crystal & space group & system & expt. & method & remark & result \\
\hline
CaO$_3$ & No. 41 & - & - & HSE06 & - & computed bandgap energy 4.68 eV \\
1L-MoSeS/1L-HfSe$_2$ & - & - & - & r²SCAN+rVV10 with HSE06 band edges & this method failed a lab check: barrier for holes & ΔE$_v$ (HfSe$_2$ relative to MoSeS) 0.417 eV \\
SnGaAu & No. 129 & - & - & phonons alone in r²SCAN, at 300 K & - & mean free path of conduction electrons at 300 K with the r2SCAN meta-GGA 7.5 nm \\
WS$_2$(0001) grown on RbDyS$_2$(0001) & - & - & - & r²SCAN+rVV10 & - & work of separation per unit area 0.27 J m⁻²; shortest film–substrate distance 3.44 angstrom; interface dipole Δ 2.47 eV \\
W$_2$MoH$_3$ & No. 63 & - & - & r²SCAN+SOC & - & formation energy from the elements 0.14 eV atom⁻¹ \\
Y2IrGa6 & C2/m & - & - & r²SCAN & - & mean Bader basin volume V$_{Bader}$ of Y 15.7 Å^3; mean Bader basin volume V$_{Bader}$ of Ir 24.1 Å^3; mean Bader basin volume V$_{Bader}$ of Ga 18.3 Å^3 \\
InYSe$_2$ & No. 166 & - & - & MACE-MPA-0 (machine-learned potential) & - & max. Γ phonon freq. (computed cell) 201.0 cm⁻¹ \\
D023 ZrAl3 & I4/mmm & - & formation enthalpy -206.4 kJ/mol (D023 tetragonal (tI16), 298 K, solution calorimetry in liquid Al) & WC & doubtful: it includes the strain energy of another functional's geometry & formation energy from the elements -0.50 eV atom⁻¹ \\
fluorite-type NiSi$_2$ & - & isolated P solute atom & - & r²SCAN & it replaces Si & ΔH$_{sol}$ at saturation 0.83 eV; ΔV on adding the solute 2.0 Å³ per solute atom \\
Ta$_7$LuO$_{19}$ & No. 188 & - & - & r²SCAN & signs depend on the cell's orientation & Pockels tensor component r$_{22}$ (electronic part) 0.13 pm/V \\
K$_2$As$_3$ & No. 69 & - & - & r²SCAN+rVV10 & - & effective hole mass parallel to b 0.39 m0; hole mass along the a-axis 0.41 m0; c-axis hole effective mass 2.4 m0 \\
Ge$_3$SiO$_8$ & No. 154 & Sb substituting for Ge, at (x, y, z) = (0.27, 0, 2/3), Wyck. 3a & - & r²SCAN with HSE06 band edges & - & unpaired electron number in the q = +1 state 0.00; unpaired electron number in the q = 0 state 1; unpaired electron number in the q = -1 state 0.00 \\